formula; symmetry; system; functional; remark; top optical phonon [cm⁻¹]; observed
AuBSe2; I-42d; -; WC; without LO-TO splitting; 570; -
Ti2Cr; Cmcm; -; r²SCAN; without LO-TO splitting; 282; -
AgCN; P6mm; -; PET-OMAD-S+D3(BJ) (machine-learned potential); "doubtful: it relaxed to a cell whose proportions differ from the given one's by over 8%; without LO-TO splitting"; 2247; AgCN (R3m): highest zone-centre phonon = 2164 cm⁻¹ (powder, infrared spectroscopy)
CoNi2Cu3Sn6; P3m1; -; MACE-MPA-0 (machine-learned potential); without LO-TO splitting; 217; -
Pt4Ge; P-1; -; PET-OMat-S (machine-learned potential); without LO-TO splitting; 221; -
ZrW3Ge2; I4mm; -; GGA-PBEsol; without LO-TO splitting; 276; -
AsAt3; R-3; -; vdW-DF2; without LO-TO splitting; 155; -
SO2 (sulfur(IV) oxide); Aea2; P = 2 GPa; BEEF-vdW; without LO-TO splitting; 1245; SO2 (Aea2) at ambient pressure: highest zone-centre phonon = 1322 cm⁻¹ (infrared absorption)
NiRhAl2; P3m1; -; GGA-PBEsol; without LO-TO splitting; 385; -
Sm(OH)2Cl; Pnma; -; r²SCAN; without LO-TO splitting; 3733; -
MgTiO3 (magnesium metatitanate); Cmc2_1; -; rigid-ion Morse (force field); without LO-TO splitting; 837; MgTiO3 (R-3): highest zone-centre phonon = 714 cm⁻¹ (powder, 293 K, Raman spectroscopy)
La6IrO12; R-3; -; GGA-PBEsol; without LO-TO splitting; 660; -
CdP2 (cadmium diphosphide); Pna2_1; biaxial ε_∥ = -1.2%, (001) plane; PET-OMat-S (machine-learned potential); without LO-TO splitting; 454; unstrained CdP2 (P43212): highest zone-centre phonon = 465.7 cm⁻¹ (single crystal, infrared reflectance)
Rb2HfF4Cl2; C2/m; -; r²SCAN; without LO-TO splitting; 570; -
Fe2Co; Cmmm; -; r²SCAN; without LO-TO splitting; 319; -
Cu2GeS3 (copper germanium sulphide); P31m; -; PET-OMat-S (machine-learned potential); without LO-TO splitting; 329; -
CuGaSeS; I212121; -; r²SCAN; without LO-TO splitting; 334; -
Ir2Pt; Immm; cell parameters taken from Ir2Ni; GGA-PBEsol; without LO-TO splitting; 227; -
BiInS3; Ama2; -; r²SCAN+rVV10; without LO-TO splitting; 298; -
ZrS2; Fd-3m; -; r²SCAN; without LO-TO splitting; 331; ZrS2 (1T trigonal (phase I), P-3m1): highest zone-centre phonon = 332.7 cm⁻¹ (powder, Raman scattering)
Zr4PdPt; P4/mmm; -; PET-OMat-S (machine-learned potential); without LO-TO splitting; 222; -
Ga4BiAs3; P-43m; -; r²SCAN+rVV10; without LO-TO splitting; 247; -
Na2Ta2SeS3; P3m1; -; PET-OMat-S (machine-learned potential); without LO-TO splitting; 367; -
TiGe3C4; R3m; -; GGA-PBEsol; without LO-TO splitting; 754; -
InAlS3; Cmc2_1; -; r²SCAN+rVV10; without LO-TO splitting; 403; -
LuAl; Pm-3m; -; GGA-PBEsol; without LO-TO splitting; 240; -
Ho2SiO5; P21/c; -; r²SCAN; without LO-TO splitting; 1049; -
magnesite (magnesium carbonate); -; -; GGA-PBEsol; without LO-TO splitting; 1448; highest zone-centre phonon = 1446 cm⁻¹ (single crystal, Raman)
Y2CoTiO6; P2_1/c; -; r²SCAN+U; without LO-TO splitting; 692; -
C10H2I2O2S2; P21/c; -; r²SCAN+D3(BJ); without LO-TO splitting; 3200; -
In4P2AsSb; P3m1; -; GGA-PBEsol; without LO-TO splitting; 311; -
γ-TiCu; P4/nmm; -; EAM (force field); without LO-TO splitting; 267; -